{"formula": "strontium bismuth gallium sulfide (SrBiGaS4)", "sg": "P21/m", "xc": "r²SCAN+rVV10", "electric field gradient Vzz at Sr [×10²¹ V/m²]": -3.72, "asymmetry parameter η of the Sr EFG tensor": 0.52, "modulus of the strontium nuclear quadrupole coupling e²Qq/h [MHz]": 27.5, "highest-frequency Sr NQR line [MHz]": 4.48, "electric field gradient Vzz at Bi [×10²¹ V/m²]": 30.2, "asymmetry parameter η of the Bi EFG tensor": 0.31}
{"formula": "Sr-Ni-Cu compound Sr2NiCu3", "sg": "Fmmm", "xc": "DFT-r2SCAN", "R at λ = 450 nm [%]": 53, "R at λ = 550 nm [%]": 49, "R at λ = 633 nm [%]": 49, "R at λ = 650 nm [%]": 50}
{"formula": "F8Ge2V", "sg": "C2/m", "case": "neutral v_F (next to 1 Ge and 1 V), 33-atom cell", "xc": "HSE06+D3(BJ)", "remark": "doubtful", "calculated widest DOS gap near the Fermi level EF [eV]": 1.753}
{"formula": "copper zinc iron oxide (CuZn2FeO4)", "sg": "P-3m1", "xc": "DFT-r2SCAN", "magnetic moment [μB/atom]": 0.00}
{"formula": "barium aluminum niobium oxide (BaAlNbO5)", "sg": "C2/c", "case": "F_O, site 8f at 0.2 0.43 0.9", "xc": "r²SCAN with HSE06 band edges", "remark": "further charges may be stable", "zero-phonon energy for hole capture at a centre of charge 0 [eV]": 3.76, "lattice reorganization energy λ (h⁺ capture, initial q = 0) [eV]": 1.02, "mean phonon energy Eph for capture of a hole by the 0 charge state [meV]": 82, "lower bound on the electron–phonon coupling strength (Huang–Rhys S) for hole capture at defect charge 0": 12.4, "classical barrier ΔEb for non-radiative hole capture in the 0 charge state [eV]": 1.82, "peak emission energy Eem for hole capture at charge 0 (if radiative) [eV]": 2.73}
{"formula": "manganese palladium arsenide (MnPdAs)", "sg": "P-62m", "xc": "DFT-r2SCAN", "volume-specific absorption cross-section σ_abs/V of a small sphere in H₂O (400–700 nm) [μm²/μm³]": 16, "volume-specific absorption cross-section σ_abs/V of a small sphere in H₂O (700–1350 nm) [μm²/μm³]": 6.0}
{"formula": "La2Ga2Al", "sg": "P4/mbm", "xc": "DFT-r2SCAN", "avg. Bader vol. (La) [Å3]": 24.5, "avg. Bader vol. (Ga) [Å3]": 25.9, "avg. Bader vol. (Al) [Å3]": 25.2}
{"formula": "VMo3", "sg": "Fm-3m", "case": "at 5 GPa", "xc": "DFT-r2SCAN", "volume [Å³ per atom]": 14.8}
{"formula": "Cu3MnS2Se2", "sg": "C2", "case": "at 300 K", "xc": "DFT-r2SCAN", "remark": "metallic, and in good metals electrons carry most of the heat; the lattice part leaves out scattering by electrons, so may be too high", "phonon thermal conductivity (κph) [W/(m·K)]": 3.8, "κL (isotopically pure) [W/(m·K)]": 3.8, "κph with boundary scattering for 100 nm grains [W/(m·K)]": 2.2, "phonon thermal diffusivity [mm²/s]": 1.9, "volumetric specific heat at constant volume [MJ/(m³ K)]": 2.00, "anharmonic phonon linewidth as a percentage of phonon frequency (weighted by heat capacity)": 2.7}
{"formula": "strontium calcium antimonide (SrCa8Sb6)", "sg": "R-3", "xc": "r²SCAN+rVV10", "mean net atomic charge of Sr from Bader analysis [e]": 1.41, "mean net atomic charge of Ca from Bader analysis [e]": 1.40, "mean net atomic charge of Sb from Bader analysis [e]": -2.10}
{"formula": "Ba3Cu6Ge2Si", "sg": "C2/m", "case": "C2/m order with 56% unlike pairs", "xc": "HSEsol", "density of states N(E) averaged over approximately EF ± 0.4 eV [states/eV per atom]": 0.328}
{"formula": "laitakarite (Bi4Se3)", "sg": "R-3m", "case": "-4.5% uniaxial strain along [1-100]", "lab value": "unstrained Bi4Se3 (R-3m): volume = 30.08 Å³/atom (diffraction)", "xc": "MACE-MPA-0+D3(BJ) (machine-learned potential)", "volume [Å³ per atom]": 29.8}
{"formula": "strontium bismuth gold selenide (SrBiAuSe3)", "sg": "P21/m", "xc": "r²SCAN+rVV10", "electric field gradient Vzz at Sr [×10²¹ V/m²]": -1.01, "asymmetry parameter η of the Sr EFG tensor": 0.24, "modulus of the strontium nuclear quadrupole coupling e²Qq/h [MHz]": 7.46, "highest-frequency Sr NQR line [MHz]": 1.24, "electric field gradient Vzz at Bi [×10²¹ V/m²]": -13.8, "asymmetry parameter η of the Bi EFG tensor": 0.38}
{"formula": "Ba2Ir3SbO12", "sg": "C2", "xc": "DFT-r2SCAN", "heat of formation [eV atom⁻¹]": -1.52}
{"formula": "GeHf3O8", "sg": "I-42m", "case": "temperature: 300", "xc": "Boltzmann equation in PBEsol", "directionally averaged lattice thermal conductivity κl at 300 K from the phonon BTE with PBEsol force constants [W/(m·K)]": 3.30, "lattice thermal conductivity along the least conductive direction at 300 K (BTE, PBEsol) [W/(m·K)]": 2.69, "lattice thermal conductivity anisotropy κ_max/κ_min at 300 K (PBEsol, BTE)": 1.34, "mean relative phonon linewidth at 300 K (BTE, PBEsol) [%]": 2.90, "ratio of off-diagonal to total phonon thermal conductivity at 300 K in a PBEsol BTE calculation [%]": 13.05}
{"formula": "zinc manganese palladium oxide (Zn2MnPd2O8)", "sg": "C2/m", "xc": "DFT-r2SCAN", "mean local plus induced spin moment per Mn atom [μB]": 3}
{"formula": "PRb2SbSn2", "sg": "P3m1", "xc": "r²SCAN shifted to the HSE06 gap+SOC", "RI at 589 nm (polarization ⊥ c)": 4.17, "refractive index for 589 nm light polarised parallel to the c-axis": 2.94}
{"formula": "W-Al compound W3Al", "sg": "Pm-3n", "xc": "DFT-r2SCAN", "remark": "metallic, and in good metals electrons carry most of the heat", "K/G": 1.73, "longitudinal elastic wave velocity (vl) [km/s]": 5.51, "shear wave velocity [km/s]": 3.15, "vm [km/s]": 3.50, "Debye temperature (ΘD) [K]": 419, "κL,min [W/(m·K)]": 1.1}
{"formula": "RbOH·H2O", "sg": "Cmc21", "xc": "DFT-r2SCAN", "electric field gradient Vzz at Rb [×10²¹ V/m²]": 1.73, "asymmetry parameter η of the Rb EFG tensor": 0.13, "modulus of the rubidium nuclear quadrupole coupling e²Qq/h [MHz]": 5.57, "highest-frequency Rb NQR line [MHz]": 2.80}
{"formula": "Li2ScGaCl6", "sg": "R3", "xc": "DFT-r2SCAN", "me* [m0]": 6.60}
{"formula": "lanthanum palladium oxide (La3PdO)", "sg": "Pnma", "xc": "DFT-r2SCAN", "number of 5d electrons per lanthanum atom in filled states": 2.0, "DOS-weighted average of E − EF over occupied La 5d states [eV]": -1.78, "number of 4f electrons per lanthanum atom in filled states": 0.2, "DOS-weighted average of E − EF over occupied La 4f states [eV]": -2.28, "number of 4d electrons per palladium atom in filled states": 9.1, "DOS-weighted average of E − EF over occupied Pd 4d states [eV]": -3.50}
{"formula": "Fr2NaMoCl6", "sg": "Fm-3m", "xc": "r²SCAN+U+rVV10", "electric field gradient Vzz at Fr [×10²¹ V/m²]": 0.009, "asymmetry parameter η of the Fr EFG tensor": 0.00, "electric field gradient Vzz at Na [×10²¹ V/m²]": 0.00, "electric field gradient Vzz at Mo [×10²¹ V/m²]": 0.00, "electric field gradient Vzz at Cl [×10²¹ V/m²]": 11.4, "asymmetry parameter η of the Cl EFG tensor": 0.00}
{"formula": "GeAs4Se7", "sg": "P-3m1", "case": "(10-14) surface, ending in Se over Se and GeAs4Se3, from the bulk band edges", "xc": "r²SCAN+rVV10", "VBM depth below vacuum [eV]": 4.86}
{"formula": "BaFe2Se4", "sg": "I4/m", "xc": "DFT-r2SCAN", "percent change in lattice parameter a per 1% change in volume": 0.34, "percent change in lattice parameter c per 1% change in volume": 0.32}